First-principles data

Q: What does r2SCAN give for LaRuSi (P4/nmm)?
A: The volume is 21.6 Å^3/atom.
In experiments on it, the volume is 20.92 Å³/atom (diffraction).

Q: What does HSE06 + SOC give for electrons in BaZn2Sb2 (Pnma)?
A: The 900 K Seebeck coefficient when doped to 1e+18 carriers per cubic centimeter is -61 μV/K, the 900 K Seebeck coefficient when doped to 1e+19 carriers per cubic centimeter is -86 μV/K and the 900 K Seebeck coefficient when doped to 1e+20 carriers per cubic centimeter is -139 μV/K.

Task: estimate the r2SCAN result for GaAlB₂N₄ (No. 160) (biaxial ε∥ = +0.5%, (0001) plane).
Answer: lowest zone-center optical phonon frequency (negative if imaginary) 140.2 1/cm, average lattice thermal conductivity at 300 K 15.57 W m-1 K-1, 300 K lattice thermal conductivity (LTC) transverse to the c axis 17.19 W m-1 K-1 and mean κ_lat of the monoisotopic crystal at T = 300 K 15.90 W m-1 K-1

Q: What does r2SCAN give for zinc ultraphosphate (ZnP₄O₁₁) (No. 2)?
A: The 44 component of the elastic stiffness tensor in Voigt notation is 35.9 GPa, the 55 component of the elastic stiffness tensor in Voigt notation is 33.4 GPa, the 66 component of the elastic stiffness tensor in Voigt notation is 25.8 GPa, the 14 component of the elastic stiffness tensor in Voigt notation is 1.6 GPa, the 15 component of the elastic stiffness tensor in Voigt notation is 3.4 GPa and the 16 component of the elastic stiffness tensor in Voigt notation is -4.0 GPa.

Q: What does MS-PBEl give for a two-dimensional (2D) nanosheet of Sn₃CuO₄ (No. 38) (number of layers: 1)?
A: The computed band gap is 0.00 eV.

Task: estimate the vdW-DF-cx result for Co4Ti3Mn (Im-3m).
Answer: volume 12.3 Å^3/atom

Q: What does HSE06 give for CaAgGe₂O₆ (No. 15)?
A: The high-frequency relative permittivity is 3.83, the index of refraction is 1.96, the double refraction is 0.280, the reflectance R (hν < Eg) is 0.105 and the electronic part of the polarisability (αel) is 15.9 Å³ per formula unit.

Q: What does r²SCAN+rVV10 give for C₉H₇NO₄Zn (No. 15)?
A: The rms displacement u_rms of N along [100] at T = 298 K is 0.095 angstrom, the root mean square displacement (RMSD) of N along the crystallographic b axis at 298 K is 0.079 angstrom, the u_rms,∥c(N, 298 K) is 0.116 angstrom, the rms displacement u_rms of H along [100] at T = 298 K is 0.180 angstrom, the root mean square displacement (RMSD) of H along the crystallographic b axis at 298 K is 0.189 angstrom and the u_rms,∥c(H, 298 K) is 0.223 angstrom.

Q: What does r2SCAN give for NiTi₂NbN₅ (No. 8)?
A: The maximum local moment m_max is 1.39 Bohr magnetons, the magnetization is 0.00 T and the FM stabilisation energy against the most favourable competing order is -38 meV per magnetic atom.

Task: estimate the r²SCAN+rVV10 shifted to the HSE06 gap result for CsAuI2 (C2/m).
Answer: n at 589 nm along the indicatrix axis 24° from the crystallographic c axis 1.94, refractive index at 589 nm for light polarized along b 1.95 and refractive index at 589 nm for light polarized at 44° to a 2.30

Task: estimate the r²SCAN with HSE06 band edges result for H at an interstitial site in Li₃SmSb₂ (No. 164) (growth conditions giving the lowest defect formation energy).
Answer: defect formation energy E^f for a mid-gap Fermi level 1.40 eV

Task: estimate the HSE06 result for hexagonal GaN (101̄0) with an orthorhombic ZnGeN₂ (100) overlayer (remark: this method missed its lab check).
Answer: conduction band lineup (ZnGeN₂ measured from GaN) 0.00 eV

Q: What does HSE06 give for Ba2WN3 (P-1)?
A: The computed band gap is 1.28 eV.

Q: What does HSE06 give for K2LiBaBr5 (Cmc21)?
A: The computed band gap is 5.46 eV.

Task: estimate the HSE06 result for the (110) surface of chalcopyrite CuBSe2 (I-42d) (ending in Se over CuB, from the bulk band edges).
Answer: E_vac − E_VBM 5.39 eV

Q: What does r2SCAN give for Y2Sc3 (R-3m)?
A: The E_f is 0.10 eV per atom.